Simulation summary

* Ba5Bi2OSe (P4/mmm), holes: HSE06+SOC thermoelectric power at 300 K and a carrier density of 1e+18 cm⁻³ 319 μV/K, thermoelectric power at 300 K and a carrier density of 1e+19 cm⁻³ 144 μV/K, thermoelectric power at 300 K and a carrier density of 1e+20 cm⁻³ 27 μV/K
* GeLa4Pd (Pmmn): r2SCAN worst-axis resistivity scaling figure of merit ρ0 × λ 29.3 ×10⁻¹⁶ Ω m²
* Rh2O3(II)-type aluminum(III) oxide, Ti_{Al} center: HSE06 (+/0) thermodynamic transition level above the valence band edge 3.71 eV, (+/0) thermodynamic transition level below the conduction band edge 3.78 eV, (0/−) thermodynamic transition level above the valence band edge 6.07 eV, (0/−) thermodynamic transition level below the conduction band edge 1.42 eV
* BiCs2K2SbZn (R3m): SevenNet-0 (machine-learned potential) mean atomic volume 51.6 Å³ per atom
* InSn3Zr12 (P4/mmm): r2SCAN electric field gradient Vzz at In -0.28 ×10²¹ V/m², (Vxx − Vyy)/Vzz at the In site 0.00, In NQCC (absolute value) 5.19 MHz, position of the highest-frequency peak in the indium NQR spectrum 0.865 MHz
* CeS3Yb(001) surface (Cmcm), top layer CeS, then S and, on the other side, top layer S, then Yb: r2SCAN surface energy γ̄ (mean of top and bottom surfaces) 0.79 J m⁻², isotropic part of the mean tensile surface stress -0.8 N/m
* B10Gd3Ni19 (C2/m): r2SCAN Gd 5d electron count per atom (filled states) 2.3, centroid of the occupied Gd 5d PDOS (EF = 0) -3.56 eV, Gd 4f electron count per atom (filled states) 7.1, centroid of the occupied Gd 4f PDOS (EF = 0) -4.80 eV, Ni 3d electron count per atom (filled states) 8.8, centroid of the occupied Ni 3d PDOS (EF = 0) -2.44 eV
* CsTlTcFCl5 (Imm2): r²SCAN+SOC (remark: doubtful: the average over energy may be far from the value at the Fermi level itself, and can even change the other way) density of states N(E) averaged over approximately EF ± 0.4 eV 0.859 states/eV per atom
* α-Na2S2 (P-62m): r2SCAN effective longitudinal optical phonon frequency 30 meV
* Fe4Sb2Si (I4/mcm): r2SCAN ρ 7.66 g cm⁻³, energy above the lowest-energy combination of other phases 221 meV per atom, E_coh per atom 3.97 eV per atom, total DOS at the Fermi energy 0.48 per eV per atom
* FeNi2Cu (I4/mmm): r²SCAN+SOC spin magnetisation 1.11 T
* Al2C3Ti5 MAX phase: r2SCAN mean atomic volume 13.2 Å³ per atom
* BiSrTe4Tl3(001) surface (Cm): r²SCAN+rVV10 (remark: may be polar) E_surf 0.25 J m⁻²
* B2Rh5SiZn2 (P4/mbm): r2SCAN electric field gradient Vzz at Zn 2.61 ×10²¹ V/m², (Vxx − Vyy)/Vzz at the Zn site 0.70, Zn NQCC (absolute value) 7.70 MHz, position of the highest-frequency peak in the zinc NQR spectrum 2.14 MHz, electric field gradient Vzz at Si 3.22 ×10²¹ V/m², (Vxx − Vyy)/Vzz at the Si site 0.00
* Br6Cs2InTl (P2_1/c): r²SCAN+rVV10 average partial charge on cesium by Bader partitioning 0.87 e, average partial charge on thallium by Bader partitioning 0.69 e, average partial charge on indium by Bader partitioning 1.52 e, average partial charge on bromine by Bader partitioning -0.66 e
* AcCd2F8K (I-4m2): r2SCAN ab-plane effective electron mass 0.54 m0, electron effective mass along [001] 0.52 m0
* Au2CaF8 (I422), conduction electrons: HSE06+SOC thermoelectric power at 600 K and a carrier density of 1e+18 cm⁻³ -774 μV/K, thermoelectric power at 600 K and a carrier density of 1e+19 cm⁻³ -576 μV/K, thermoelectric power at 600 K and a carrier density of 1e+20 cm⁻³ -378 μV/K, thermoelectric power at 600 K and a carrier density of 1e+21 cm⁻³ -187 μV/K
* Ba8Ga3FeSe4 (Cm): SevenNet-l3i5 (machine-learned potential) bulk modulus B 17 GPa
* Ca3CrN4 (Pmn2_1): r2SCAN average partial charge on calcium by Bader partitioning 1.47 e, average partial charge on chromium by Bader partitioning 1.82 e, average partial charge on nitrogen by Bader partitioning -1.56 e
* ZrPtPb (F-43m): HSE06 theoretical energy gap 1.11 eV
* sphalerite zinc monoselenide: r2SCAN shear modulus 30.1 GPa, modulus of elasticity in tension 78.2 GPa, Poisson coefficient 0.30, ρ 5.27 g cm⁻³, inverse volume compressibility 65.2 GPa, A^U 0.80; vs observed: shear modulus = 29 GPa (polycrystal, 298 K), Young's modulus = 75.4 GPa (polycrystal, ultrasonic pulse-echo overlap), Poisson's ratio = 0.29, density = 5.264 g/cm³ (cubic, single crystal, 300 K), bulk modulus = 62.4 GPa
* CGe3PbSi3 (Pmm2): PBEsol min. optical phonon freq. at Γ (imag. as negative) 77.34 1/cm
* NdRbTe4 (P4/nbm): r²SCAN+rVV10 shifted to the HSE06 gap ordinary index no at 589 nm (E ⊥ c) 4.57, real part of the refractive index for E ∥ c at 589 nm 2.69
* Cu3F10Fr2Ni (P-1): r²SCAN+U shifted to the HSE06 gap refractive index at 589 nm in a direction 29° from the b axis 1.54, refractive index (589 nm, 31° from c) 1.58, refractive index for 589 nm light polarised at an angle of 57° to the a-axis 1.59
* Mg2Nb2O7 (C2/m): SevenNet-0 (machine-learned potential) mean atomic volume 14.1 Å³ per atom
* CoNiB (Fmmm): r2SCAN worst-axis resistivity scaling figure of merit ρ0 × λ 18.6 ×10⁻¹⁶ Ω m²
* C4H6N2O (C2/c): r²SCAN+rVV10 mh* along c 1.9 m0, hole mass along the b-axis 2.6 m0, hole effective mass perpendicular to the bc plane 5.4 m0
* CoN (F-43m), at 6 GPa: rSCAN mean atomic volume 9.2 Å³ per atom
* AlIrNiTa (F-43m): r2SCAN dip position in the reflection spectrum 460 nm, reflectance at the dip minimum 38 %
* SrZrO3/Ba0.5Ca0.5Hf0.25Sn0.75O3 heterojunction (substrate: Ba0.5Ca0.5Hf0.25Sn0.75O3(001)): a dielectric-dependent hybrid+SOC (remark: this method failed a lab check: barrier for electrons) conduction-band edge of Ba0.5Ca0.5Hf0.25Sn0.75O3 above that of SrZrO3 -1.032 eV
* MgTe5Zn4 (I-4): r²SCAN, quasi-harmonic to first order mean linear thermal expansion coefficient at 300 K from r2SCAN 8.4 ppm/°C, mean αL (r²SCAN, 300–1000 K) 8.8 ppm/°C, thermodynamic Gruneisen parameter γth at T = 300 K from the r2SCAN meta-GGA 0.87, isochoric temperature derivative of pressure at 300 K from r2SCAN 1.16 MPa/K
* AgPd6Zn (P4/mmm): r2SCAN real permittivity ε′ at 633 nm -10, imaginary part of the dielectric constant at a wavelength of 633 nm 17